DFT results

Q: What does PBEsol ΔSCF, scaled to measurement give for HfBa4O6 (R-3c)?
A: The estimated E_abs (Ce³⁺, lowest 4f→5d) is 2.24 eV.

Q: What does PBEsol ΔSCF, scaled to measurement give for GdRbO2 (R-3m)?
A: The estimated E_abs (Ce³⁺, lowest 4f→5d) is 2.37 eV.

Task: estimate the PBEsol ΔSCF, scaled to measurement result for CaLuScO4 (Pnma).
Answer: estimated E_abs (Ce³⁺, lowest 4f→5d) 2.66 eV

Q: What does r²SCAN+U ΔSCF, scaled to measurement give for Ca3PI3 (I4_132)?
A: The estimated E_abs (Ce³⁺, lowest 4f→5d) is 2.58 eV.

Q: What does r²SCAN+U ΔSCF, scaled to measurement give for tetragonal yttrium oxyfluoride?
A: The estimated E_abs (Ce³⁺, lowest 4f→5d) is 3.43 eV.

Q: What does PBEsol ΔSCF, scaled to measurement give for GdBaCl5 (C2/c)?
A: The estimated E_abs (Ce³⁺, lowest 4f→5d) is 3.54 eV.

Q: What does r²SCAN+U ΔSCF, scaled to measurement give for Lu2OCl4 (P4_2/n)?
A: The estimated E_abs (Ce³⁺, lowest 4f→5d) is 3.57 eV.

Task: estimate the PBEsol ΔSCF, scaled to measurement result for SrAl12O19 (P63/mmc).
Answer: estimated E_abs (Ce³⁺, lowest 4f→5d) 4.87 eV